First-principles data

Within r²SCAN, BaYCuS3 in Cmcm, #63 is found to have a position of the strongest Raman peak of 65 cm-1, an area percentage of the strongest Raman peak of 19, a Raman scattering efficiency S of the strongest mode of 130 ×10⁻⁹ per cm per sr, a spectrally integrated Raman efficiency (all bands) of 700 ×10⁻⁹ per cm per sr and an average electronic contribution to the dielectric constant of 6.03.
Within Boltzmann equation in r2SCAN, Sm2MoO6 in C2/c is found to have a wave-like tunneling fraction of the lattice thermal conductivity at 300 K from the Boltzmann transport equation with r2SCAN of 18.63 %, a max-to-min anisotropy ratio of the phonon thermal conductivity at 300 K from r²SCAN BTE calculations of 1.41, a minimum over directions of the r2SCAN lattice thermal conductivity (LTC) at 300 K of 2.36 W m⁻¹ K⁻¹, a mean relative phonon linewidth at 300 K (BTE, r2SCAN) of 2.36 % and a κ_l,avg (300 K, phonon BTE, r2SCAN) of 2.76 W m⁻¹ K⁻¹.
In experiments on RhNiAs (P4/nmm), the volume is 12.93 Å³/atom (diffraction). Within r²SCAN, RhNiAs in F-43m, #216 is found to have a mean atomic volume of 14.4 Å^3/atom.
LaPdSb in F-43m, #216 was studied in GGA-PBEsol (remark: doubtful), where its orientationally averaged electronic relative permittivity ε_r,∞ equals 18.40, its average lattice thermal conductivity at 300 K equals 2.355 W m⁻¹ K⁻¹, its directionally averaged lattice thermal conductivity at 300 K without isotope scattering equals 2.374 W m⁻¹ K⁻¹ and its zero-frequency electronic refractive index (directional average) equals 4.289.
Li on Mg's site in MgGeO3 in Pbca (site 8c at 0.16 0.12 0.51) was studied in r2SCAN with HSE06 band edges (remark: further charges may be stable), where its PL FWHM (300 K, electron capture, initial charge 0) equals 0.75 eV.
Within r²SCAN, SrLa2In6 in P6/mmm, #191 is found to have an enthalpy of formation of -0.61 eV/atom.
I41/amd Sn(100) on P63mc AlN(10-10) was studied in r2SCAN+rVV10, where its closest atomic contact across the interface equals 2.25 Å and its dipole-induced potential shift at the interface equals 0.29 eV.
Within GGA-PBEsol, Zn substituting for Al (Zn_Al) (site 2 of 2) in Ga3Al4N7 in R-3m, #166 (x_Zn = 25%) (remark: doubtful) is found to have a net μ_spin per cell of 0.381 μB and a maximum local spin moment of 0.147 μB.
Within r²SCAN, Sc2MgC in R-3m, #166 is found to have a bulk modulus of 68 GPa.
YCo3O6 in Pnma was studied in r²SCAN, where its mean atomic volume equals 9.6 Å^3/atom.
TiNb2Ru4Al in R-3m, #166 (R-3m site ordering, fraction of unlike pairs = 50%) was studied in HSE (remark: doubtful: it includes the strain energy of another functional's geometry), where its total energy with respect to the R-3m configuration with 100% unlike-atom pairs equals 17.27 meV/atom.
Within r2SCAN+rVV10, (Zr0.33Si0.31Ti0.19Hf0.17)O2 glass (remark: a learned potential made the glass; this method failed its lab check; its conductivities tend to be low) is found to have a thermal conductivity at 300 K from Allen-Feldman theory of 0.826 W m⁻¹ K⁻¹ and a thermal diffusivity at 300 K of 0.359 mm²/s.